Computed values

According to PET-OMAD-S (machine-learned potential), rock-salt SrSe in Fm-3m has a mean linear thermal expansion coefficient at 300 K of 18.00 10⁻⁶/K, a mean Grüneisen parameter at 300 K of 1.667, a heat capacity at constant pressure at 300 K of 49.86 J/(mol K) and an entropy at 298.15 K of 82.20 J/(mol K).

At the PBEsol level, tetragonal NbTiC2 in P4/mmm shows an entropy at 298.15 K of 58.44 J/(mol K).

As measured, Ru (P63/mmc) at ambient pressure has a linear thermal expansion coefficient of 6.4 10⁻⁶/K (polycrystal, 298 K, CRC Handbook value). As measured, Ru (hcp, P63/mmc) at ambient pressure has a linear thermal expansion coefficient of 6.7 10⁻⁶/K (in the basal plane, 300 K) and a heat capacity of 24.06 J/(mol K) (298 K). As measured, Ru (hexagonal, P63/mmc) at ambient pressure has a linear thermal expansion coefficient of 8.8 10⁻⁶/K (along c, 323 K). At the PBEsol level, Ru (at a pressure of 6 GPa) shows a lowest optical phonon at the zone centre (negative if imaginary) of 201.1 cm⁻¹, a mean linear thermal expansion coefficient at 300 K of 5.290 10⁻⁶/K, a thermal expansion coefficient across the c axis at 300 K of 4.750 10⁻⁶/K, a thermal expansion coefficient along the c axis at 300 K of 6.370 10⁻⁶/K, a mean Grüneisen parameter at 300 K of 2.032 and a heat capacity at constant pressure at 300 K of 23.59 J/(mol K).

At the a learned potential, quasi-harmonic to first order, at constant pressure, on a structure that the potential relaxed and DFT didn't level, LuFeB2 in Pnma shows a heat capacity at constant pressure at 300 K by a learned potential of 75.6 J/(mol K).

According to PBEsol, quasi-harmonic to first order, at constant pressure, orthorhombic MgB2O4 in Ama2 has a heat capacity at constant pressure at 300 K by PBEsol of 95.9 J/(mol K).

According to a learned potential, harmonic, at constant volume, on a structure that the potential relaxed and DFT didn't, Y13Rh4Sb9Te4 in R3 has a harmonic heat capacity at 298 K by a learned potential of 723 J/(mol K).

At the a learned potential, harmonic, on a structure that the potential relaxed and DFT didn't level, monoclinic La3C4N8I in P21/m shows a ratio of the lowest phonon gap's upper edge to its lower (1 if there is no gap) by a learned potential of 1.48, a zero-point energy by a learned potential of 97.0 meV per atom and a vibrational entropy at 298 K by a learned potential of 350 J/(mol K).

At the PBEsol, harmonic level, tetragonal Ru2LaP2 in I4/mmm shows a ratio of the lowest phonon gap's upper edge to its lower (1 if there is no gap) by PBEsol of 1.28, a zero-point energy by PBEsol of 41.2 meV per atom, a vibrational entropy at 298 K by PBEsol of 146.5 J/(mol K) and a harmonic heat capacity at 298 K by PBEsol of 111.0 J/(mol K).